Simulation summary

Within MACE-MPA-0 (machine-learned potential), TlAsSe₂ (R3m) (remark: without LO-TO splitting) is found to have a top zone-centre optical mode of 218 cm^-1.
Within r2SCAN, PdSnS (palladium tin sulfide) (P2₁3) (remark: without LO-TO splitting) is found to have a top zone-centre optical mode of 293 cm^-1.
Within PET-OMat-S+D3(BJ) (machine-learned potential), SiF4 (I-43m) (at 8 GPa) (remark: without LO-TO splitting) is found to have a top zone-centre optical mode of 955 cm^-1.
ScRh₃B₂ (scandium rhodium boride) (P6/mmm) (shear strain of +4.5% between the [0001] and [11̄00] directions) was studied in PET-OMAD-S (machine-learned potential) (remark: without LO-TO splitting), where its top zone-centre optical mode equals 666 cm^-1.
Within r2SCAN, GaAlP2 (R3m) (remark: without LO-TO splitting) is found to have a top zone-centre optical mode of 443 cm^-1.
When HCl (Cmc21) is measured, the highest zone-centre phonon is 2748 cm⁻¹ (77 K, vibrational spectroscopy). HCl (P6₃mc) was studied in HSE06 (remark: without LO-TO splitting), where its top zone-centre optical mode equals 2944 cm^-1.
ordered InSe₀.₇₅S₀.₂₅ (R3m) (uniaxial [112̄0] strain of -1%) was studied in MACE-MPA-0+D3(BJ) (machine-learned potential) (remark: without LO-TO splitting), where its top zone-centre optical mode equals 269 cm^-1.
SrAgI5Br (P1) was studied in PET-OMAD-S (machine-learned potential) (remark: without LO-TO splitting), where its top zone-centre optical mode equals 162 cm^-1.
Within PET-OMat-S (machine-learned potential), ordered HfSSe₀.₅Te₀.₅ (P2₁/m) (remark: doubtful: it relaxed to a cell whose proportions differ from the given one's by over 8%; without LO-TO splitting) is found to have a top zone-centre optical mode of 301 cm^-1.
Within r2SCAN, PtCu5 (P2/m) (remark: without LO-TO splitting) is found to have a top zone-centre optical mode of 261 cm^-1.
Within r2SCAN, Zr₂La₂O₇ pyrochlore (remark: without LO-TO splitting) is found to have a top zone-centre optical mode of 737 cm^-1.
As measured, InN (F-43m) has a highest zone-centre phonon of 457 cm⁻¹ (film, Raman scattering). Within r2SCAN, zincblende InN ((001) in-plane biaxial strain of -0.8%) (remark: without LO-TO splitting) is found to have a top zone-centre optical mode of 467 cm^-1.
NiGa intermetallic (Cmcm) (lattice fixed to that of NbGa) was studied in HSE06 (remark: without LO-TO splitting), where its top zone-centre optical mode equals 159 cm^-1.
Within r²SCAN+rVV10, AuAgBaGeS₄ (C2) (remark: without LO-TO splitting) is found to have a top zone-centre optical mode of 396 cm^-1.
Within PET-MAD-S 1.6 (machine-learned potential), Pd₄CuIn intermetallic (C2/m) (remark: without LO-TO splitting) is found to have a top zone-centre optical mode of 205 cm^-1.
Within PET-OMat-S (machine-learned potential), La₂Ir₃CuZn₄ intermetallic (P4̄m2) (remark: without LO-TO splitting) is found to have a top zone-centre optical mode of 225 cm^-1.